First-principles data

La2B2O4SeS in Cm, #8
functional: DD-PBE0+SOC
calculated smallest direct gap: 4.829 eV

Zn3Sr2BaO6 in C2, #5, at a pressure of 6 GPa
functional: optB88-vdW
calculated smallest direct gap: 2.553 eV

KNa2POS3 in Cm, at 1.5 GPa
functional: DD-PBE0
calculated smallest direct gap: 5.425 eV

BiSeCl in P21/m
functional: DD-RSH-CAM
calculated smallest direct gap: 2.549 eV

ZnSrB2O5 in C2, #5
functional: HSE06
calculated smallest direct gap: 6.053 eV

In2Te3 in P1, #1
functional: OFR2
calculated smallest direct gap: 0.480 eV
experiment: In2Te3 (F-43m): smallest direct gap 1.14 eV (298 K)

ScAlN2 in P4/mmm, -2.4% biaxial strain in the (001) plane
functional: HSE06
calculated smallest direct gap: 1.711 eV
energy relative to the unstrained cell: 18.49 meV/atom
mean in-plane stress, positive in tension: -13.15 GPa

CuPt-type In0.5Al0.5P
functional: Hartree-Fock
calculated smallest direct gap: 8.321 eV
experiment: In0.5Al0.5P (alloy, F-43m): smallest direct gap 2.61 eV (film, 6e+17 carriers per cm³, p-type cladding layer in laser structure, photoreflectance)

GaSCl in P21/m, #11, using the AlSCl cell parameters
functional: PBEsol+D3(BJ)
calculated smallest direct gap: 3.062 eV

ZnTe in P6422
functional: SOGGA11-X
calculated smallest direct gap: 2.864 eV
experiment: ZnTe (cubic, F-43m): band gap 2.26 eV (300 K)

Al3GaBP5 in R3m, #160, (10-10) plane strained biaxially by +1%
functional: GW (G0W0 from PBEsol)
calculated smallest direct gap: 1.716 eV

ordered Cs0.25K0.25Rb0.5LiTe in I4mm, #107, (001) plane strained biaxially by -0.75%
functional: PBEsol+D3(BJ)
calculated smallest direct gap: 2.218 eV

ordered In0.6Al0.4P0.2Sb0.8 in R3m, #160, (0001) plane strained biaxially by +3%
functional: HSE06
calculated smallest direct gap: 0.229 eV

ordered AlP0.125As0.625Sb0.25 in R3m, #160
functional: mBEEF
calculated smallest direct gap: 1.279 eV

Zn2SiO4 in Cmmm, #65
functional: PBEsol
calculated smallest direct gap: 2.017 eV
experiment: Zn2SiO4 (willemite, R-3): band gap 5.4 eV

CoRb3H6 in Fm-3m, #225, (111) plane strained biaxially by +2.4%
functional: B1WC
calculated smallest direct gap: 3.817 eV
median energy of the optical transitions: 8.651 eV

BiSbAlS4Br in Cm, #8
functional: r²SCAN+rVV10
calculated smallest direct gap: 1.878 eV

TaVO5 in C2/c, #15
functional: LDA+U
calculated smallest direct gap: 2.543 eV

K3RbBeAs2 in R3m
functional: r²SCAN0
calculated smallest direct gap: 2.442 eV

chalcopyrite AlAgSe2 in I-42d, #122, (001) plane strained biaxially by +1%
functional: DD-RSH-CAM
calculated smallest direct gap: 2.657 eV
experiment: unstrained AlAgSe2 (I-42d): band gap 2.7 eV (powder, diffuse reflectance)

B5N2P2As in I-4m2, #119, -3% axial strain along [001] at fixed cross-section
functional: r²SCAN50
calculated smallest direct gap: 3.349 eV

Mg2BaO3 in Immm, #71
functional: r2SCAN
calculated smallest direct gap: 4.036 eV

RhCdTlCl6 in P312, #149
functional: LDA
calculated smallest direct gap: 1.628 eV

CdCu2GeS2Se2 in Fmm2, #42, (001) plane strained biaxially by -2.4%
functional: PBEsol
remark: doubtful: the gap is so narrow that the bands may be crossed or inverted
calculated smallest direct gap: 0.121 eV

YGe3O6H3 in R3m, on the lattice of ScGe3O6H3
functional: B3LYP
calculated smallest direct gap: 3.829 eV

TlCsSiCl5Br in Imm2, #44
functional: LDA
calculated smallest direct gap: 2.327 eV

ordered Cd0.5Zn0.5S in Pmn21, #31
functional: N12-SX
calculated smallest direct gap: 2.710 eV

C5FeO5 in C2/c, #15, at a pressure of 2 GPa
functional: N12-SX
calculated smallest direct gap: 4.777 eV

Ti3Si4C7 in R3m, -2% biaxial strain in the (10-10) plane
functional: HSE06
calculated smallest direct gap: 1.809 eV
energy relative to the unstrained cell: 13.09 meV/atom
mean in-plane stress, positive in tension: -9.390 GPa

theta-Al2O3
functional: HLE16
calculated smallest direct gap: 6.170 eV
experiment: Al2O3 (hR10, R-3c): band gap 8.7 eV (ceramic, >99% purity)

PPbF7 in P-1, #2
functional: HISS
calculated smallest direct gap: 7.901 eV

KAgO2 in Pmmm
functional: PBEsol
calculated smallest direct gap: 1.111 eV